Computed values

- AcFeTeO6 in P-31c: r²SCAN+U average Fe Bader charge 1.94 e, average Ac Bader charge 2.44 e, average Te Bader charge 3.43 e, average O Bader charge -1.30 e
- Ra2La2Fe4O11 in Cmmm: r²SCAN+U calculated energy gap 2.29 eV
- InGa14Bi in Amm2: DFT-r2SCAN heat of formation 0.13 eV atom⁻¹
- a-B0.8Y0.2O1.5 gate dielectric on GaN: r²SCAN with hybrid band edges (remark: a learned potential made the glass; this method failed a lab check: barrier for electrons) conduction-edge offset (insulator minus the semiconductor) 3.799 eV
- CaSiF6 in R-3, ion: Mn2+: a hybrid's calculation of manganese's light (HSE06 ΔSCF on r²SCAN+U's structure, scaled to measurement) E_em(Mn²⁺) 2.55 eV
- RuOsP4 in P2/m: DFT-r2SCAN energy offset between the first and second valence bands 0.11 eV
- CaMo2O4 in Fd-3m: PBEsol+U wavenumber of the most intense infrared band 419 cm-1, band strength A of the most intense IR absorption 2698 km/mol, sum of IR intensities 4412 km/mol, highest polar LO phonon frequency 617 cm-1
- RbNiPuSe3 in P21/m: r²SCAN+rVV10 occupied Pu 5f band centre relative to E_F -1.24 eV, number of electrons in occupied 4p states per Se atom 4.6, occupied Se 4p band centre relative to E_F -2.79 eV
- CdGeAsP in Cc: DFT-r2SCAN B_0 67 GPa
- (010) MoMnAs2 surface in Pmn21, As-terminated, with MoMn beneath: DFT-r2SCAN vacuum work function 5.13 eV
- ordered GaP0.8Sb0.2 in I-4m2, on the lattice of Ga5As4Sb: MACE-MPA-0 (machine-learned potential) minimum optical phonon frequency ω_min at the Γ point (imaginary modes negative) 57.61 cm-1
- CS2 in P42/mnm, at 0.5 GPa: r²SCAN+D3(BJ) (remark: without LO-TO splitting) ω_max(Γ) 1542 cm-1 [measured: CS2 (Cmce) at ambient pressure: highest zone-centre phonon 1530 cm⁻¹ (ATR infrared)]
- Ti(CO3)2 in Pa-3: DFT-r2SCAN heat of formation -1.98 eV atom⁻¹
- YVSeS3 in P-1: r²SCAN+rVV10 ratio of bulk modulus to shear modulus 1.90, v_l 3.16 km/s, speed of sound (transverse waves) 1.76 km/s, Debye velocity 1.96 km/s, θ_Debye 199 K, theoretical minimum κ_L 0.43 W/(m K)
- Eu3Zn2Sb3O14 in R-3m: r²SCAN shifted to the HSE06 gap direct absorption onset at α = 1 μm⁻¹ 3.14 eV, calculated absorption onset energy minus bandgap 0.08 eV, direct absorption onset at α = 10 μm⁻¹ 3.60 eV, direct-transition absorption coefficient α(589 nm) 0.00 per μm, ideal solar cell efficiency for a 0.5 μm thick absorber with direct absorption only 3.2 %
- Zr2Ni3Si5 in Ibam: DFT-r2SCAN PDOS(E_F) of zirconium 4d orbitals per eV per atom of Zr 0.47, PDOS(E_F) of nickel 3d orbitals per eV per atom of Ni 0.16, PDOS(E_F) of silicon 3p orbitals per eV per atom of Si 0.11
- Fe3Pd13 in Amm2: DFT-r2SCAN mean atoms-in-molecules (AIM) basin volume for Fe 10.7 Å3, mean atoms-in-molecules (AIM) basin volume for Pd 15.4 Å3
- La6PdSe5 in C2/m: r²SCAN+rVV10 mean atoms-in-molecules (AIM) basin volume for La 23.4 Å3, mean atoms-in-molecules (AIM) basin volume for Pd 34.5 Å3, mean atoms-in-molecules (AIM) basin volume for Se 32.6 Å3
- LaIrIn4 in Pmma: DFT-r2SCAN density of states at the Fermi level 0.26 per eV per atom
- amorphous La18.18O63.64Si18.18, interstitial F atom, mean over sites, Fermi level at the valence band's top, against F2 molecules: DFT-r2SCAN (remark: the same calculation in HSE06 failed its lab check; a learned potential made the glass) defect formation energy E_f in the 0 charge state -1.90 eV, defect formation energy E_f in the -1 charge state -1.53 eV
- SmPtAl in Pnma: DFT-r2SCAN energy of the highest-frequency phonon mode 35 meV
- (110) Cu3In3SiSe8 surface in P-4, terminated by 2 Se, with CuInSi beneath, from the bulk band edges: DFT-HSE06 surface electron affinity χ 4.41 eV
- Cs8OI3Br3 in R-3m: r²SCAN+rVV10 number of electrons in occupied 4p states per Br atom 5.8, Br 4p-band center vs. VBM (occupied states) -2.82 eV
- amorphous HfO2–Al2O3–Sc2O3 (54 mol% HfO2, 24.1 mol% Al2O3, 21.9 mol% Sc2O3): r²SCAN+rVV10 (remark: a learned potential made the glass) minimum thermal conductivity at 300 K (Cahill-Pohl model) 1.1 W/(m K), high-temperature k_min from the Cahill model 1.2 W/(m K), P-wave velocity V_P 5.56 km/s, transverse sound speed c_T 2.96 km/s
- Cu4Zn5 in I4/mmm, +2% biaxial strain in the (001) plane: DFT-r2SCAN calculated energy gap 0.00 eV
- VPd3 in P63/mmc: SevenNet-0 (machine-learned potential) V/N 14.8 Å³ per atom [measured: VPd3 (I4/mmm): volume 14.34 Å³/atom (diffraction)]
- ordered Hg0.5Cd0.5Te in R3m, temperature: 300: a constant relaxation time in r²SCAN with spin-orbit coupling thermopower of the undoped material at 300 K -71 uV/K
- ordered HgS0.125Te0.875 in Fmm2, Ag replacing Hg (site 2 of 4), 1 in 16: vdW-DF calculated energy gap between occupied and unoccupied states 0.000 eV
- (110) Y3Zn2Ga surface in P4/mmm, 9.9 Å film: TASK vacuum work function 3.27 eV
- La4Mg3Pd in P4/mmm: DFT-r2SCAN absorption cross section per particle volume (C_abs/V) for a small sphere immersed in water, 400 to 700 nm 21 μm²/μm³, absorption cross section per particle volume (C_abs/V) for a small sphere immersed in water, 700 to 1350 nm 5.8 μm²/μm³
- V2NbTa2C5 in I4/mmm, (110) surface, 4.3 Å film: r²SCAN+SOC N(E) within ~0.2 eV of E_F 0.426 states/eV per atom
- TlV3O6(SeO3)2 in P63, at 600 K: r²SCAN+rVV10 50% thermal conductivity accumulation frequency at 100 nm grain size 121 cm-1, 90% thermal conductivity accumulation frequency at 100 nm grain size 660 cm-1